formula	symmetry	functional	result	lab value
Rb₃Pd₂O₆	R-3, rhombohedral	r2SCAN	ωp 0.84 eV; root-mean-square Fermi velocity 1.44 ×10⁵ m/s; ρ0λ product 110 ×10⁻¹⁶ Ω m²; smallest principal plasma frequency 0.15 eV; largest intraband plasma frequency 1.43 eV; electrical resistivity times electron mean free path (ρ·λ) for transport along the best axis 38.1 ×10⁻¹⁶ Ω m²	-
HfZrTiNi₃PdAs₄	Pm, monoclinic	r2SCAN	ωp 0.86 eV; root-mean-square Fermi velocity 1.86 ×10⁵ m/s; ρ0λ product 132 ×10⁻¹⁶ Ω m²; smallest principal plasma frequency 0.60 eV; largest intraband plasma frequency 1.05 eV; electrical resistivity times electron mean free path (ρ·λ) for transport along the best axis 84.1 ×10⁻¹⁶ Ω m²	-
La₂Fe₂Ge₂C	C2/m, monoclinic	r2SCAN	ωp 0.89 eV; root-mean-square Fermi velocity 2.31 ×10⁵ m/s; ρ0λ product 155 ×10⁻¹⁶ Ω m²; smallest principal plasma frequency 0.79 eV; largest intraband plasma frequency 0.96 eV; electrical resistivity times electron mean free path (ρ·λ) for transport along the best axis 138 ×10⁻¹⁶ Ω m²	-
VCrInC	P-3m1, trigonal	r2SCAN	ωp 2.06 eV; root-mean-square Fermi velocity 2.78 ×10⁵ m/s; ρ0λ product 36.9 ×10⁻¹⁶ Ω m²; smallest principal plasma frequency 0.80 eV; largest intraband plasma frequency 2.46 eV; electrical resistivity times electron mean free path (ρ·λ) for transport along the best axis 26.0 ×10⁻¹⁶ Ω m²	-
Sc₄CO	Imma, orthorhombic	r2SCAN	ωp 2.83 eV; root-mean-square Fermi velocity 2.72 ×10⁵ m/s; ρ0λ product 17.3 ×10⁻¹⁶ Ω m²; smallest principal plasma frequency 2.72 eV; largest intraband plasma frequency 2.94 eV; electrical resistivity times electron mean free path (ρ·λ) for transport along the best axis 16.1 ×10⁻¹⁶ Ω m²	-
ScRh₃As₂	C2/m, monoclinic	r2SCAN	ωp 2.06 eV; root-mean-square Fermi velocity 2.88 ×10⁵ m/s; ρ0λ product 36.9 ×10⁻¹⁶ Ω m²; smallest principal plasma frequency 0.97 eV; largest intraband plasma frequency 2.43 eV; electrical resistivity times electron mean free path (ρ·λ) for transport along the best axis 25.7 ×10⁻¹⁶ Ω m²	-
Y₂CoNiGa₄	Amm2, orthorhombic	r2SCAN	ωp 2.59 eV; root-mean-square Fermi velocity 2.92 ×10⁵ m/s; ρ0λ product 23.3 ×10⁻¹⁶ Ω m²; smallest principal plasma frequency 2.13 eV; largest intraband plasma frequency 2.88 eV; electrical resistivity times electron mean free path (ρ·λ) for transport along the best axis 20.5 ×10⁻¹⁶ Ω m²	-
body-centered cubic Nb	-	r2SCAN	ωp 9.34 eV; root-mean-square Fermi velocity 6.58 ×10⁵ m/s; ρ0λ product 3.96 ×10⁻¹⁶ Ω m²	plasma energy 7.21 eV (from infrared Drude fit, optical), product of resistivity and mean free path 3.7 10⁻¹⁶ Ω m² (the empirical constant of Goodman and Kuhn)
La₂AgIn	P4/mmm, tetragonal	r2SCAN	ωp 3.56 eV; root-mean-square Fermi velocity 4.09 ×10⁵ m/s; ρ0λ product 18.9 ×10⁻¹⁶ Ω m²; smallest principal plasma frequency 3.46 eV; largest intraband plasma frequency 3.60 eV; electrical resistivity times electron mean free path (ρ·λ) for transport along the best axis 17.6 ×10⁻¹⁶ Ω m²	-
NbW₄	C2/m, monoclinic	r2SCAN	ωp 6.88 eV; root-mean-square Fermi velocity 8.97 ×10⁵ m/s; ρ0λ product 9.78 ×10⁻¹⁶ Ω m²; smallest principal plasma frequency 6.77 eV; largest intraband plasma frequency 7.05 eV; electrical resistivity times electron mean free path (ρ·λ) for transport along the best axis 9.23 ×10⁻¹⁶ Ω m²	-
V₅Zn	Cmmm, orthorhombic	r2SCAN	ωp 2.84 eV; root-mean-square Fermi velocity 2.31 ×10⁵ m/s; ρ0λ product 15.3 ×10⁻¹⁶ Ω m²; smallest principal plasma frequency 2.21 eV; largest intraband plasma frequency 3.65 eV; electrical resistivity times electron mean free path (ρ·λ) for transport along the best axis 9.76 ×10⁻¹⁶ Ω m²	-
Tl2AgCuCl6	I4/mmm	r2SCAN+U+rVV10	ωp 1.89 eV; root-mean-square Fermi velocity 4.63 ×10⁵ m/s; ρ0λ product 65.6 ×10⁻¹⁶ Ω m²; smallest principal plasma frequency 1.68 eV; largest intraband plasma frequency 1.99 eV; electrical resistivity times electron mean free path (ρ·λ) for transport along the best axis 59.7 ×10⁻¹⁶ Ω m²	-
La₂Ni₃PdP₄	P-4m2, tetragonal	r2SCAN	ωp 3.51 eV; root-mean-square Fermi velocity 4.57 ×10⁵ m/s; ρ0λ product 19.4 ×10⁻¹⁶ Ω m²; smallest principal plasma frequency 2.55 eV; largest intraband plasma frequency 3.90 eV; electrical resistivity times electron mean free path (ρ·λ) for transport along the best axis 15.2 ×10⁻¹⁶ Ω m²	-
Ta₄FePt	P4/mcc, tetragonal	r2SCAN	ωp 2.87 eV; root-mean-square Fermi velocity 2.51 ×10⁵ m/s; ρ0λ product 16.5 ×10⁻¹⁶ Ω m²; smallest principal plasma frequency 2.67 eV; largest intraband plasma frequency 3.24 eV; electrical resistivity times electron mean free path (ρ·λ) for transport along the best axis 13.3 ×10⁻¹⁶ Ω m²	-
Ca2Cu4GaGe3	P-4m2	r2SCAN	ωp 5.77 eV; root-mean-square Fermi velocity 7.71 ×10⁵ m/s; ρ0λ product 11.6 ×10⁻¹⁶ Ω m²; smallest principal plasma frequency 5.19 eV; largest intraband plasma frequency 6.04 eV; electrical resistivity times electron mean free path (ρ·λ) for transport along the best axis 10.4 ×10⁻¹⁶ Ω m²	-
FeRh₆Cu	P4/mmm, tetragonal	r2SCAN	ωp 6.14 eV; root-mean-square Fermi velocity 4.44 ×10⁵ m/s; ρ0λ product 6.44 ×10⁻¹⁶ Ω m²; smallest principal plasma frequency 5.94 eV; largest intraband plasma frequency 6.24 eV; electrical resistivity times electron mean free path (ρ·λ) for transport along the best axis 6.25 ×10⁻¹⁶ Ω m²	-
Sr₂Ni₂Zn	C2/c, monoclinic	r2SCAN	ωp 3.09 eV; root-mean-square Fermi velocity 4.11 ×10⁵ m/s; ρ0λ product 22.2 ×10⁻¹⁶ Ω m²; smallest principal plasma frequency 2.76 eV; largest intraband plasma frequency 3.63 eV; electrical resistivity times electron mean free path (ρ·λ) for transport along the best axis 17.0 ×10⁻¹⁶ Ω m²	-
Sc₃CBi	Cmmm, orthorhombic	r2SCAN	ωp 2.52 eV; root-mean-square Fermi velocity 3.04 ×10⁵ m/s; ρ0λ product 25.1 ×10⁻¹⁶ Ω m²; smallest principal plasma frequency 1.98 eV; largest intraband plasma frequency 2.94 eV; electrical resistivity times electron mean free path (ρ·λ) for transport along the best axis 19.6 ×10⁻¹⁶ Ω m²	-
Zn₆Ga₈Al	P-31m, trigonal	r2SCAN	ωp 8.43 eV; root-mean-square Fermi velocity 12.2 ×10⁵ m/s; ρ0λ product 8.92 ×10⁻¹⁶ Ω m²; smallest principal plasma frequency 7.61 eV; largest intraband plasma frequency 9.87 eV; electrical resistivity times electron mean free path (ρ·λ) for transport along the best axis 6.82 ×10⁻¹⁶ Ω m²	-
LaZn₃	R-3m, rhombohedral	r2SCAN	ωp 4.20 eV; root-mean-square Fermi velocity 4.94 ×10⁵ m/s; ρ0λ product 14.4 ×10⁻¹⁶ Ω m²; smallest principal plasma frequency 3.97 eV; largest intraband plasma frequency 4.62 eV; electrical resistivity times electron mean free path (ρ·λ) for transport along the best axis 12.5 ×10⁻¹⁶ Ω m²	-
Ag₄Au₄Ga	I4/mmm, tetragonal	r2SCAN	ωp 6.92 eV; root-mean-square Fermi velocity 10.8 ×10⁵ m/s; ρ0λ product 11.5 ×10⁻¹⁶ Ω m²; smallest principal plasma frequency 6.83 eV; largest intraband plasma frequency 7.09 eV; electrical resistivity times electron mean free path (ρ·λ) for transport along the best axis 10.3 ×10⁻¹⁶ Ω m²	-
BaEuPBr	R3m, rhombohedral	r2SCAN+rVV10	ωp 0.72 eV; root-mean-square Fermi velocity 1.43 ×10⁵ m/s; ρ0λ product 225 ×10⁻¹⁶ Ω m²; smallest principal plasma frequency 0.65 eV; largest intraband plasma frequency 0.74 eV; electrical resistivity times electron mean free path (ρ·λ) for transport along the best axis 197 ×10⁻¹⁶ Ω m²	-
TaAg₂Au₈	Immm, orthorhombic	r2SCAN	ωp 3.58 eV; root-mean-square Fermi velocity 4.89 ×10⁵ m/s; ρ0λ product 20.8 ×10⁻¹⁶ Ω m²; smallest principal plasma frequency 3.25 eV; largest intraband plasma frequency 3.93 eV; electrical resistivity times electron mean free path (ρ·λ) for transport along the best axis 17.6 ×10⁻¹⁶ Ω m²	-
Ce₃Al₂I₂	C2/m, monoclinic	r2SCAN+rVV10	ωp 1.29 eV; root-mean-square Fermi velocity 2.04 ×10⁵ m/s; ρ0λ product 67.7 ×10⁻¹⁶ Ω m²; smallest principal plasma frequency 0.71 eV; largest intraband plasma frequency 1.91 eV; electrical resistivity times electron mean free path (ρ·λ) for transport along the best axis 32.8 ×10⁻¹⁶ Ω m²	-